Formula & Symmetry & System & Functional & Result & measured \\
\hline
HgTh$_2$N$_2$ & I4/mmm, no. 139 & - & r²SCAN & magnetic moment per atom 0.00 μB/atom & - \\
tetragonal La$_4$Co$_3$O$_{10}$ & - & - & GGA-PBE & maximum on-site magnetic moment 1.43 μ_B; saturation magnetization 0.00 T; abs((N_↑ − N_↓)/(N_↑ + N_↓)) at E$_F$ 0.0 %; ferromagnetic stabilization energy relative to the lowest competing magnetic order -1 meV per magnetic atom & - \\
LaBiO$_2$Te & Cmcm, no. 63 & - & HSE06+D3 & theoretical E$_g$ 1.78 eV & - \\
IrVO4 & Cc & pH: 7 & a Pourbaix diagram (r²SCAN+rVV10, with tabulated energies of ions and oxides) & energy above the Pourbaix hull at pH = 7 and E = 1.23 V 0.16 eV per atom; fraction of atoms, not counting oxygen and hydrogen, that pass into solution or the gas phase at pH 7 and a potential of 1.23 V 50 %; Pilling–Bedworth ratio for the O-containing solids formed at pH 7 and 1.23 V 0.5 & - \\
BPO4 & P-43n & - & r²SCAN+rVV10 & volume 12.8 Å3/atom & BPO4 (P3121): volume = 9.48 Å³/atom (diffraction) \\
Mn$_6$Zn$_2$N(110) & I4/mmm, no. 139 & - & r²SCAN & surface energy 1.33 J/m² & - \\
Na3CrO3F3 & P1 & no spin & r²SCAN+rVV10 & volume 14.0 Å3/atom & - \\
TiVAl & I4mm & no spin & r²SCAN & volume 15.2 Å3/atom & - \\